Computed values

[r²SCAN] calcium platinum phosphide (CaPt8P2) [C2/m]: bulk modulus = 196 GPa
[r²SCAN+D3] orthorhombic tantalum(V) nitride: volume = 12.7 Å³ per atom; vs observed: volume 12.82 Å³/atom (diffraction)
[r²SCAN] orthorhombic calcium zirconate: Fröhlich coupling α of the electrons = 2.77, binding of the electrons' large polaron = 213.6 meV, Fröhlich coupling α of the holes = 3.85, binding of the holes' large polaron = 304.6 meV, electronic permittivity behind the polarons = 4.26
[r²SCAN] CrMnIrAl [F-43m]: site moments (Cr) = -2.80 μB, site moments (Mn) = 3.67 μB, site moments (Ir) = 0.26 μB
[LDA] intermetallic Ti2Ag [I4/mmm], uniaxial [001] strain of -0.75%: density of states within about 0.2 eV of the Fermi level = 0.721 states/eV per atom, mean Fermi velocity = 3.192 10⁵ m/s
[PBEsol] strontium lutetium copper selenide (SrLuCuSe3) [Cmcm]: volume = 22.8 Å³ per atom
[HSE06+SOC] Al0.5Ga0.5As0.5625Sb0.4375/In0.75Al0.25P heterostructure on a (110) In0.75Al0.25P substrate: electron barrier from the first layer into the second = -0.218 eV, hole barrier from the first layer into the second = 0.835 eV, calculated first layer's gap = 1.341 eV, calculated second layer's gap = 1.958 eV
[r²SCAN+rVV10] tetragonal WO3(001) on orthorhombic Sr2Si(001): work of separation = 1.97 J/m², shortest distance across = 1.72 Å
[HSE06] (11-20) TaHf2C2N surface [P3m1], 9.6-Å-thick slab: calculated band gap = 0.00 eV
[r²SCAN+rVV10 with HSE06 band edges] zinc-blende InSb [F-43m], Mg on In's site: transition level above valence band (0/-1) = 0.02 eV, transition level below conduction band (0/-1) = 0.35 eV; vs observed: InSb (F-43m): defect level above the valence band 0.0099 eV (for Mg, acceptor)
[r²SCAN+SOC] GeAs2 [Pbam] (remark: The undoped crystal's own electrons and holes change the coefficient by 10 μV/K or more up to 10¹⁸ per cm³ at 900 K, and the second set's often at heavier doping and lower temperature too. Those values hang on the gap, and on giving electrons and holes the same relaxation time. r2SCAN usually makes a gap too narrow. HSE06 gives these bands a gap of 1.24 eV): undoped Seebeck coefficient with scattering by density of states (600 K) = -686 μV/K, undoped Seebeck coefficient with scattering by density of states (900 K) = -419 μV/K
[HSE06] RbYMgTe3 [Cmcm]: calculated least direct gap = 2.48 eV, calculated band gap with spin-orbit coupling = 2.12 eV, calculated least direct gap with spin-orbit coupling = 2.22 eV